According to r2SCAN+U, CeOCl [No. 129] (T/K = 300) has a heat-carrier mean free path (median) of 11 nm, a median velocity of the phonons responsible for heat conduction of 2.5 km/s and a median lifetime of heat-carrying phonons of 5.3 ps.
According to r2SCAN, YCuSi [P4/nmm] (at 1.5 GPa) has a mean density of states in a window of roughly ±0.2 eV centred on EF of 0.327 states/eV per atom.
At the r2SCAN level, Zn3NiO4 [No. 65] (remark: not the ground state; doubtful) shows a directionally averaged hole effective mass (harmonic mean) of 0.879 m_0.
According to r2SCAN, MgPd6Te2 [No. 189] has a CIELAB lightness of 80, a colour parameter a* of -3, a CIE 1976 b* coordinate of 5 and a C*ab of 6.
At the r2SCAN level, Mg2SnZnO4 [No. 10] (at a pressure of 16 GPa) shows a median energy of optical excitations of 5.043 eV.
At the r2SCAN level, Na3MnSc3Se8 [No. 166] shows a volume of 23.8 Å3/atom.
At the r2SCAN+rVV10 level, BiMgSe2I [No. 12] shows a ΔE(VB1–VB2) of 0.07 eV.
At the r2SCAN level, Th2Mn2Si2C [C2/m] shows a ⟨V_Bader⟩(Th) of 22.0 Å3, a ⟨V_Bader⟩(Mn) of 12.9 Å3, a ⟨V_Bader⟩(Si) of 21.4 Å3 and a ⟨V_Bader⟩(C) of 13.7 Å3.
According to r2SCAN + spin-orbit coupling, GaSe2 [No. 2] has a spin splitting of the valence band of 0.00 meV, a spin-splitting coefficient αVB of 0.00 eV Å, a spin splitting of the conduction band of 0.00 meV and a conduction-band spin-splitting coefficient α of 0.00 eV Å.
At the r2SCAN level, Pb2LaCu3O7 [No. 47] shows a net magnetic moment μ of 0.00 μB/atom.
According to r2SCAN+rVV10, CuTeBr [P21/c] has an average QTAIM charge of Cu of 0.43 e, an average QTAIM charge of Te of 0.10 e and an average QTAIM charge of Br of -0.52 e.
According to PBEsol, FeCo2Ga3 [No. 123] (+2% equibiaxial strain in (001)) has a strain along the (001) plane normal of -1.915 %.
At the r2SCAN+rVV10 level, CsMgPS4 [No. 11] shows a principal EFG component Vzz at the Cs site of 6.49 ×10²¹ V/m², a cesium electric field gradient (EFG) asymmetry parameter of 0.28, a Cs NQCC (absolute value) of 0.538 MHz, a maximum cesium nuclear quadrupole resonance (NQR) frequency of 0.114 MHz, a principal EFG component Vzz at the Mg site of -1.23 ×10²¹ V/m² and a magnesium electric field gradient (EFG) asymmetry parameter of 0.44.
According to r2SCAN+U, Ba2CuMgNi2F14 [No. 2] has a ⟨V_Bader⟩(Ba) of 22.9 Å3, a ⟨V_Bader⟩(Cu) of 7.4 Å3, a ⟨V_Bader⟩(Mg) of 5.0 Å3, a ⟨V_Bader⟩(Ni) of 7.5 Å3 and a ⟨V_Bader⟩(F) of 12.8 Å3.
According to r2SCAN, Zr2PtGe2 [No. 127] has a formation energy from the elements of -0.89 eV atom⁻¹.
According to M05-2X, brookite TiO2 [No. 61] (+0.8% axial strain in the [001] direction) has a calculated direct gap Eg,dir of 7.363 eV. Measurements on unstrained TiO2 (brookite, Pbca) find a band gap of 3.3 eV (approximate value).
According to r2SCAN + spin-orbit coupling, ScSb3Te6 [No. 166] (remark: The undoped crystal's own electrons and holes change the coefficient by 10 μV/K or more up to 10¹⁸ per cm³ at 600 K and up to 10¹⁹ at 900 K, and the second set's often at heavier doping and lower temperature too. Those values, of which some even have their sign reversed, hang on the gap, and on giving electrons and holes the same relaxation time. r2SCAN usually makes a gap too narrow. HSE06 gives these bands a gap of 0.87 eV) has a Seebeck coefficient S of the undoped material at 300 K of 9 μV/K, a Seebeck coefficient S of the undoped material at 600 K of -35 μV/K and a Seebeck coefficient S of the undoped material at 900 K of -53 μV/K.
According to PBEsol+D3(BJ), MgSnBr6 [No. 149] has a volume of 26.6 Å3/atom.
According to HSE06, Pt2Al3 [No. 164] (-1.2% axial strain in the [0001] direction) has a calculated electronic band gap of 0.00 eV.
At the r2SCAN + spin-orbit coupling level, Sc3Mn [No. 63] shows a magneto-crystalline anisotropy energy density K_MCA of 0.25 MJ/m³ and an anisotropy energy E_ani of 0.14 meV per magnetic atom.
According to r2SCAN, RbLi2(IO3)3 [No. 14] has a volume of 16.2 Å3/atom. Experimentally, RbLi2(IO3)3 (P21/c) has a volume of 16.27 Å³/atom (diffraction).
At the r2SCAN level, the (110) surface plane of FePt4 [No. 87] (film thickness 13.0 Å) shows a mean density of states in a window of roughly ±0.2 eV centred on EF of 0.917 states/eV per atom, a spin polarization near EF of -29.92 % and a highest spin magnetic moment among all atomic sites of 3.511 μ_B.
At the r2SCAN level, a random substitutional alloy of Zr5ZnSn2.167Sb0.833 [No. 193] shows a volume of 21.2 Å3/atom.
According to r2SCAN+rVV10 with HSE06 band edges, a Pd(100) contact on GdInO3(10-10) (remark: this method failed a lab check: a barrier's change between two metals on one substrate; 4f levels left out) has an electron barrier height of 1.08 eV and a hole barrier height of 2.46 eV.
According to r2SCAN, HgBeSe2 [No. 122] has a largest component of the Pockels tensor of 11.6 pm/V, a max. electro-optic FOM (n³r) of 273 pm/V and a max. EO figure of merit n³r/εr (εr parallel to the field) of 15.3 pm/V.
According to HSE06, a missing N atom (VN) in amorphous AlN (remark: this method missed its lab check in oxides; a learned potential made the glass; often inside a band) has a std. dev. over sites, vertical level vs. VBM, +2 → +3 of 0.47 eV and a std. dev. over sites, vertical level vs. VBM, +1 → +2 of 0.50 eV.
According to r2SCAN+rVV10, Lu2PtTe2 [No. 166] has a crystallographic density Dx of 9.11 g cm⁻³, a formation energy ΔEcp relative to the most competing phases of 354 meV per atom, a cohesive energy of the solid of 5.17 eV atom⁻¹ and an electronic DOS g(EF) of 0.13 per eV per atom.
According to r2SCAN, a random substitutional alloy of (GaxSc1−x)2O3 (x = 0.75) [No. 12] has an energy of mixing of 39.2 meV per atom, an Ω (regular solution model) of 0.523 eV per shared site, a crystallographic density Dx of 5.25 g cm⁻³ and an excess volume relative to Vegard's law of 1.7 %.
At the r2SCAN level, Y12Ni6Si [No. 204] shows a volume of 23.7 Å3/atom.
According to r2SCAN, TiNb4Sn [No. 65] has a bulk modulus B of 156 GPa.
According to HSE06 + spin-orbit coupling, conduction-band electrons in Pb3O4 [No. 135] has a peak τ-scaled power factor σS²/τ at 300 K of 2.4 ×10¹⁰ W/(m K² s), a peak τ-scaled power factor σS²/τ at 600 K of 6.5 ×10¹⁰ W/(m K² s) and a peak τ-scaled power factor σS²/τ at 900 K of 12 ×10¹⁰ W/(m K² s).
At the r2SCAN level, SrCrIrP2 [I-4m2] shows a Cr–P nearest-neighbor distance of 2.35 Å, an Ir–P nearest-neighbor distance of 2.35 Å and a Sr–P nearest-neighbor distance of 3.27 Å.